With r2SCAN+U+rVV10, we obtain for vacancy-ordered double perovskite Cs2CrI6 a size of the spin moment per chromium atom with spin-orbit interaction included of 3.18 Bohr magnetons.
Calculations on alpha-As2Te3 [C2/m] (temperature: 600, bands: hse06, carriers: electrons, doping: 19) with strained cells' stresses (r2SCAN+rVV10) yield a longitudinal elastic constant supplied to AMSET of 51 GPa.
Calculations on ordered W0.5Mo0.5Si2 [P4/mmm, No. 123] with r2SCAN yield an atomic volume of 13 Å3/atom.
Calculations on C16H16N4O4 [P-1] with r2SCAN+rVV10 yield an atomic volume of 8 Å3/atom. In the lab, it shows a volume of 9.07 Å³/atom (90 K, diffraction).
With r2SCAN+rVV10, we obtain for Cs2Sc2PaSe6 [C2/m] a size of the spin moment per protactinium atom with spin-orbit interaction included of 0.86 Bohr magnetons and a total spin moment M_spin with spin–orbit coupling (SOC) of 0.93 μB per formula unit.
With r2SCAN, we obtain for Hf2InC [R3m] an average interband ε₂ between 800 and 2500 nm of 25.
With r2SCAN+rVV10, we obtain for amorphous As14Te54S32 (remark: a learned potential made the glass; this method failed its lab check; its conductivities tend to be low) a 600 K thermal conductivity by the Allen-Feldman (AF) method of 0.146 W/mK.
Calculations on Pd7SbP2 [I4/mmm, No. 139] with r2SCAN yield a G-modulus of 31.1 GPa, a tensile modulus of 87.9 GPa, a Poisson ratio (ν) of 0.41, a calculated density of 9.85 g/cm3, an incompressibility K of 164 GPa and an AU of 4.2.
With PBEsol, we obtain for the (11-20) surface of InAl2NAs2 [P3m1] (7.7 Å film) a surface electron affinity χ of 4.4 eV.
Calculations on P6222 NbSi2(10-10) on P4/nmm CaHCl(001) with r2SCAN+rVV10 with HSE06 band edges (remark: this method failed a lab check: a barrier's change between two metals on one substrate) yield a Schottky barrier to the conduction band of 1.17 eV and a Schottky barrier to the valence band of 3.75 eV.
Calculations on the monoclinic Gd2O3 (010) surface [C2/m, No. 12] (terminated by Gd2O3 over Gd2O3) with r2SCAN yield an energy of occupied surface states above the valence band maximum of 0.32 eV, an energy separation of unfilled surface states below the conduction-band bottom of 0.59 eV and an azimuthally averaged tensile surface stress of 0.3 N/m.
Calculations on NaI·2H2O [P-1, No. 2] with r2SCAN+rVV10 yield a constant-volume specific heat (Cv, 298 K) of 0.679 kJ/(kg K).
Calculations on Ba2CaNpO6 [P21/c] with r2SCAN yield a total magnetic moment per atom of 0.1 μ_B/atom.
With r2SCAN, we obtain for LiBa3IrO6 [C2/c, No. 15] an electron effective mass m* of 12.00 m_e.
Calculations on holes in In2Te3 [Imm2, No. 44] with r2SCAN + SOC (remark: The undoped crystal's own electrons and holes change the coefficient by 10 μV/K or more up to 10¹⁸ per cm³ at 600 K and up to 10¹⁹ at 900 K, and the second set's often at heavier doping and lower temperature too. Those values, of which some even have their sign reversed, hang on the gap, and on giving electrons and holes the same relaxation time. r2SCAN usually makes a gap too narrow. HSE06 gives these bands a gap of 0.86 eV) yield a thermopower S with 1e+18 carriers/cm³ at 900 K of -98 uV/K, a thermopower S with 1e+19 carriers/cm³ at 900 K of 371 uV/K, a thermopower S with 1e+20 carriers/cm³ at 900 K of 244 uV/K and a thermopower S with 1e+21 carriers/cm³ at 900 K of 71 uV/K.
Calculations on Sr2WO4S [C2/c, No. 15] with r2SCAN yield a calculated density of 4.88 g/cm3 and an E_coh of 5.95 eV per atom.
With r2SCAN with HSE06 band edges, we obtain for an aluminum-on-silicon substitution in Ba3Ca2Si2N6 [C2/c, No. 15] a number of unpaired electrons in the +2 charge state of 1, a number of unpaired electrons in the +1 charge state of 0.00, a number of unpaired electrons in the 0 charge state of 1 and a number of unpaired electrons in the -1 charge state of 0.00.
With r2SCAN, we obtain for Sc2NiGe3 [Cm] a CIE 1976 lightness of 79, an a* value of -1, a CIE 1976 b* coordinate of 2 and a C*ab of 2.
With PBEsol, we obtain for SrAlGeH [P3m1] (+1% biaxial strain in the (10-10) plane) (remark: without LO-TO splitting) an ω_max(Γ) of 1207 cm-1. Experimentally, unstrained SrAlGeH (P3m1) has a highest zone-centre phonon of 1250 cm⁻¹ (powder, infrared and inelastic neutron scattering).
Calculations on BaY2Te4 [Cmcm] with r2SCAN+rVV10 (remark: without LO-TO splitting) yield an ω_max(Γ) of 190 cm-1.
Calculations on Ti2W2CN [I-4m2, No. 119] with PBEsol yield a bulk modulus K of 235 GPa.
With PBEsol, we obtain for the (110) surface of Co4Ga3Ge [P4/mmm] (4.0 Å film) a total magnetic moment per atom of 0.2 μ_B/atom.
Calculations on Rb2AgCuCl4 [Fddd, No. 70] with r2SCAN+rVV10 yield a Bader partial charge averaged over Rb sites of 0.87 e, a Bader partial charge averaged over Ag sites of 0.47 e, a Bader partial charge averaged over Cu sites of 0.60 e and a Bader partial charge averaged over Cl sites of -0.70 e.
With r2SCAN+rVV10, we obtain for RbFeSe2 [C2/c, No. 15] (at 300 K) a median heat-carrier speed in the least thermally conductive direction of 1.1 km/s and a median τph (heat carriers, lowest-κ direction) of 5.9 ps.
With r2SCAN with HSE06 band edges, we obtain for nitrogen on the silicon site in β-Si3N4 a (2-/3-) charge transition level above the VBM of 3.93 eV and a (2-/3-) charge transition level below the CBM of 1.84 eV.
Calculations on a lead-on-bismuth substitution in monoclinic Bi4Ti3O12 (site 2a at 0.45 0.25 0.74) with r2SCAN with HSE06 band edges yield a (1+/1-) charge transition level above the VBM of 1.08 eV and a (1+/1-) charge transition level below the CBM of 2.75 eV.
Calculations on CaPt2Au4 [I4/mmm] with r2SCAN yield a ρλ product along the least favorable axis of 23.7 ×10⁻¹⁶ Ω m².
With r2SCAN+rVV10, we obtain for In (101) grown on Bi (0001) a work of separation W_sep of 0.60 J m-2, a minimum distance across the interface d_min of 3.15 Å and a contact potential difference (CPD) of -0.14 eV.
Calculations on Na4SnO3 [Cc, No. 9] with HSEsol yield a total magnetic moment per atom of 0.0 μ_B/atom.
With r2SCAN, we obtain for NaTaN2 [P-62m, No. 189] an atomic volume of 19 Å3/atom.
With r2SCAN+rVV10, we obtain for InN (0001)A grown on Rb2TeCl6 (111) a work of separation W_sep of 0.646 J m-2, a minimum distance across the interface d_min of 1.75 Å and an interface dipole potential of -0.408 eV.
Calculations on Ag2SbPS4 [Cm, No. 8] with r2SCAN yield an EFG Vzz (Sb) of -22.4 ×10²¹ V/m², an asymmetry parameter η of the Sb EFG tensor of 0.14, a magnitude of e²qQ/h at the Sb site of 294 MHz and a highest nuclear quadrupole resonance frequency of antimony of 87.9 MHz.